Calculated properties

HSE06 with spin–orbit coupling run on Sr2GeS4 (space group P2_1/m), hole carriers finished: Seebeck coefficient at 900 K (doping 1e+18 per cm³) = 685 μV/K, Seebeck coefficient at 900 K (doping 1e+19 per cm³) = 487 μV/K, Seebeck coefficient at 900 K (doping 1e+20 per cm³) = 291 μV/K, Seebeck coefficient at 900 K (doping 1e+21 per cm³) = 114 μV/K
HSE06 run on manganese oxide Mn3O5 (space group P-1) finished: theoretical band gap = 0.07 eV
r²SCAN run on copper gallium molybdenum oxide Cu8Ga7MoO16 (space group P1) finished: shear modulus = 33 GPa, Young's modulus = 91 GPa
r2SCAN+U run on LaCoSeO6 (space group P312) (remark: without LO-TO splitting) finished: highest zone-center phonon = 738 cm-1
PBEsol run on titanium aluminum nitride Ti2AlN (space group P6_3/mmc) finished: formation energy = -1.28 eV/atom
r²SCAN run on Ca2LaAu2 (space group P21/m) finished: unscreened plasma energy of free electrons = 2.75 eV, least unscreened plasma energy over polarisations = 2.29 eV, lowest plasmon = 11.09 eV, plasmonic quality −ε1/ε2 at 633 nm = 0.71, sunlight absorbed by an opaque piece = 40 %, daylight through a 10 nm film = 42 %
r²SCAN run on lithium copper oxide LiCuO (space group I4/mmm) finished: electronic permittivity = 5.45, ionic permittivity = 2.44, refractive index = 2.34, birefringence = 0.143, reflectance below the gap = 0.160, electronic polarisability = 4.80 Å³ per formula unit
r²SCAN run on barium strontium yttrium sulfide BaSrY2S5 (space group P2_1/m) finished: volume = 26.9 Å³/atom
HSE06 run on B2 CoGa (space group Pm-3m) finished: volume = 11.4 Å³/atom [expt.: volume = 11.92 Å³/atom (diffraction)]
r²SCAN run on intermetallic Hf2Zn (space group I4/mmm) finished: bulk modulus = 118 GPa
r²SCAN run on Rb2W3O9(TeO3) (space group P31c) finished: rms displacement at 298 K (O, c) = 0.117 Å, rms displacement at 298 K (O, perpendicular to c) = 0.107 Å
TASK run on Sn2P2S6 (space group Pc), based on the r2SCAN crystal structure finished: theoretical least direct gap = 3.05 eV
r2SCAN+rVV10 run on C5H8ON2F4(201) surface (space group C2/c) finished: surface energy = 0.15 J/m2
r²SCAN run on intermetallic NbPt12Zn3 (space group P4/mmm) finished: formation energy = -0.49 eV/atom
r²SCAN run on CaTaB4 (space group P6/mmm) finished: quadrupole coupling size (Ta) = 367 MHz, highest NQR line (Ta) = 78.7 MHz, field gradient Vzz (B) = 0.39 ×10²¹ V/m², field gradient's asymmetry (B) = 0.00, quadrupole coupling size (B) = 0.385 MHz, highest NQR line (B) = 0.193 MHz
r²SCAN run on intermetallic TiNi (space group I4/mmm) finished: density = 6.60 g/cm³ [expt.: TiNi (phase not stated): density = 6.45 g/cm³ (55-Nitinol, near-equiatomic)]
r²SCAN run on intermetallic Hf3NiGa2Al3 (space group P-62m) finished: bulk modulus = 137 GPa
r²SCAN run on NaBiWTeO8 (space group I-4) finished: electrons per atom (filled shells, Bi 6s) = 1.8, band centre from the valence band top (filled shells, Bi 6s) = -7.53 eV, electrons per atom (filled shells, Bi 6p) = 1.1, band centre from the valence band top (filled shells, Bi 6p) = -3.93 eV, electrons per atom (filled shells, W 5d) = 3.1, band centre from the valence band top (filled shells, W 5d) = -3.73 eV
r²SCAN run on intermetallic PdPt6Zn (space group P4/mmm) (remark: metallic, and in good metals electrons carry most of the heat) finished: bulk over shear modulus = 3.43, longitudinal sound speed = 4.26 km/s, transverse sound speed = 1.95 km/s, mean sound speed = 2.20 km/s, Debye temperature = 265 K, minimum lattice thermal conductivity = 0.75 W/(m K)
r²SCAN run on scandium chloride ScCl (space group R-3m) finished: spin polarisation of the current, negative for the minority spin = 42 %, lowest plasma frequency of any direction = 0.44 eV, highest plasma frequency of any direction = 1.47 eV, resistivity times mean free path = 61.4 10⁻¹⁶ Ω m², resistivity times mean free path, along the best axis = 45.8 10⁻¹⁶ Ω m², resistivity times mean free path, along the worst axis = 189.8 10⁻¹⁶ Ω m²
r²SCAN run on intermetallic CoRhZnSn (space group F-43m) finished: colour CIELAB (L*) = 78, colour CIELAB (a*) = -1, colour CIELAB (b*) = 9, colour CIELAB (C*) = 9
r²SCAN run on Zr2BSe (space group R-3m) finished: width of hyperbolic range = 0.60 eV, mean interband ε2 from 800 to 2500 nm = 4.7
r²SCAN run on intermetallic NbPd4Au3 (space group I4/mmm) finished: interband ε2 (0.5 eV) = 41, interband ε2 (0.75 eV) = 28, interband ε2 (1 eV) = 34, interband ε2 (1.25 eV) = 38, interband ε2 (1.5 eV) = 46, interband ε2 (2 eV) = 44
r²SCAN run on copper aluminum zirconium sulfide CuAlZrS4 (space group Imma), for T = 300 K finished: frequency below which heat is carried (50%) = 44 cm-1, frequency below which heat is carried (90%) = 145 cm-1
r2SCAN+DMFT at 600 K with a fixed double counting run on alpha-MoSi2 (space group I4/mmm) finished: magnetic ions' share of the states at the poorer edge of the gap by DMFT, taken as 0 if there is no gap or a wide band sets it = 0.00 %
r²SCAN run on calcium beryllium plutonium nitride CaBePu2N4 (space group Cmcm) finished: plasma frequency = 1.03 eV, rms Fermi velocity = 1.99 ×10⁵ m/s, resistivity times mean free path = 99.2 ×10⁻¹⁶ Ω m², lowest plasma frequency = 0.63 eV, highest plasma frequency = 1.48 eV, resistivity times mean free path along best axis = 58.4 ×10⁻¹⁶ Ω m²
r2SCAN+rVV10 run on thallium manganese hafnium telluride Tl3Mn2HfTe6 (space group C2/m) finished: electrons per atom (filled shells, Tl 6s) = 1.9, band centre from the Fermi level (filled shells, Tl 6s) = -5.17 eV, electrons per atom (filled shells, Tl 6p) = 1.1, electrons per atom (filled shells, Mn 3d) = 5.4, band centre from the Fermi level (filled shells, Mn 3d) = -3.44 eV, electrons per atom (filled shells, Hf 5d) = 2.7
r2SCAN+rVV10 run on magnesium beryllium telluride MgBe2Te3 (space group Cmc2_1), elements: metals finished: energy of the cheapest swap of two unlike atoms = 0.45 eV
HSE12s run on CaSrSi (space group F-43m) finished: lowest optical phonon at the zone centre (negative if imaginary) = 159.2 cm⁻¹
HSEsol run on Ge2SbTe4(110) surface (space group C2/m), slab thickness = 11.6 Å (remark: doubtful: it includes the strain energy of another functional's geometry) finished: surface energy = 0.24 J/m2
MACE-MPA-0 (machine-learned potential) run on intermetallic Ti6RhPd (space group Pm-3) finished: shear modulus (Hill average) = 34.68 GPa, Young's modulus (Hill average) = 96.34 GPa, elastic constant C11 = 178.9 GPa, elastic constant C12 = 127.1 GPa, elastic constant C44 = 42.20 GPa, Poisson's ratio (Hill average) = 0.389
r²SCAN run on LaPd2GeSi (space group I4mm) finished: plasma frequency = 5.11 eV, rms Fermi velocity = 6.19 ×10⁵ m/s, resistivity times mean free path = 12.3 ×10⁻¹⁶ Ω m², lowest plasma frequency = 4.46 eV, highest plasma frequency = 6.20 eV, resistivity times mean free path along best axis = 8.72 ×10⁻¹⁶ Ω m²